DFT results

Compound; Symmetry; Functional; Calculated minimum direct band gap with spin-orbit coupling [eV]; experiment
HgGa2Br8; C2/c; r²SCAN+rVV10; 2.36; -
ReSeS; P-1; r²SCAN+rVV10; 1.07; ReSeS (alloy, P-1): optical gap = 1.39 eV (exciton peak in optical absorption)
MgTe2F10; Ibam; r²SCAN+rVV10; 5.86; -
I2O5; P21/c; r2SCAN; 3.19; -